Compound & Symmetry & Case & Method & Remark & Result & measured \\
\hline
CsAlBr4 & Pnma & - & r2SCAN+rVV10 shifted to the HSE06 gap & - & static refractive index n(0) 1.71; high-frequency dielectric constant 2.92; refractive index at 589 nm 1.74; long-wavelength refractive-index anisotropy 0.011; birefringence (λ = 589 nm) 0.012; Abbe number (ν$_{d}$) 38 & - \\
NiCoPdS$_{4}$ & Imma & - & r²SCAN & - & ρλ along the worst axis 20.9 ×10⁻¹⁶ Ω m² & - \\
Ca3Zn2In & P4/mmm & - & r²SCAN & - & occupation n_3d per Zn atom 10; zinc 3d band centre (filled states only, Fermi level at zero) -7.20 eV; occupation n_5s per In atom 1.6; indium 5s band centre (filled states only, Fermi level at zero) -5.17 eV; occupation n_5p per In atom 2.9; indium 5p band centre (filled states only, Fermi level at zero) -1.48 eV & - \\
CoNi & R$\bar{3}$m & - & r²SCAN & - & density of states within about 0.2 eV of the Fermi energy 0.967 states/eV per atom; ⟨v$_{F}$⟩ 3.380 10⁵ m/s; spin polarisation near the Fermi level -72.18 %; maximum atom-resolved spin moment 1.907 Bohr magnetons & CoNi (alloy, Fm-3m): ordered moment 1.8 μB (for Co, neutron diffuse scattering) \\
K$_{2}$Ni$_{3}$S$_{4}$ & Fddd & p-type conduction & r2SCAN+SOC & The undoped crystal's own electrons and holes change the coefficient by 10 μV/K or more up to 10¹⁸ per cm³ at 600 K and up to 10¹⁹ at 900 K, and the second set's often at heavier doping and lower temperature too. Those values, of which some even have their sign reversed, hang on the gap, and on giving electrons and holes the same relaxation time. r2SCAN usually makes a gap too narrow. HSE06 gives these bands a gap of 2.20 eV & Seebeck coefficient S at room temperature and doping concentration 1e+18 cm⁻³ 690 μV/K; Seebeck coefficient S at room temperature and doping concentration 1e+19 cm⁻³ 491 μV/K; Seebeck coefficient S at room temperature and doping concentration 1e+20 cm⁻³ 293 μV/K; Seebeck coefficient S at room temperature and doping concentration 1e+21 cm⁻³ 101 μV/K & - \\
calcium carbodiimide & R$\bar{3}$m & temperature: 300 K & r²SCAN & - & frequency ω at which the normalized cumulative κ$_{L}$ of 100 nm grains reaches 50% 130 cm⁻¹; frequency ω at which the normalized cumulative κ$_{L}$ of 100 nm grains reaches 90% 236 cm⁻¹ & - \\
Mg2ZnHgSe4 & Cm & - & PBEsol+D3 & - & volume 25.5 Å^3/atom & - \\
BaLa$_{2}$Ir & R$\bar{3}$m & - & HSE & - & volume 41.9 Å^3/atom & - \\
Ti$_{2}$Se & P6$_{3}$/mmc & constrained to the Ti$_{2}$S lattice & HSE & - & lowest zone-center optical phonon frequency (negative if imaginary) 116.1 cm⁻¹ & - \\
Rb$_{2}$SeS & Cmcm & - & r2SCAN+rVV10 shifted to the HSE06 gap & - & theoretical optical absorption onset relative to E$_{g}$ 0.44 eV; E$_{onset}$ (direct absorption, α = 10/μm) 5.06 eV; direct contribution to the absorption coefficient at 589 nm 0.34 per μm; photovoltaic efficiency limit of a 0.5 μm film from direct optical transitions 13.5 % & - \\
YSc$_{2}$Al$_{9}$ & P4/mmm & - & r²SCAN & - & 450 nm reflectance 63 %; 550 nm reflectance 64 %; 633 nm reflectance 59 %; 650 nm reflectance 59 % & - \\
C6H3Cl3 & C2/c & -2.4% biaxial strain in the (001) plane, other dimensions held & GW (G0W0 from r2SCAN) & - & theoretical band gap E$_{g}$ 6.21 eV & - \\
Ba$_{2}$Pt$_{3}$AgSb$_{4}$ & P$\bar{4}$m2 & - & r2SCAN+rVV10 & - & N(E$_{F}$) with SOC 0.45 per eV per atom & - \\
NiCu$_{2}$ & P$\bar{3}$m1 & - & r²SCAN & - & intrinsic resistivity at 300 K 3.1 uOhm cm & - \\
tetratitanium heptaoxide & P1 & - & r2SCAN+U & - & bulk modulus B 187 GPa & - \\
Ca2AlGeAs & P21/m & - & HSE & - & theoretical band gap E$_{g}$ 0.32 eV & - \\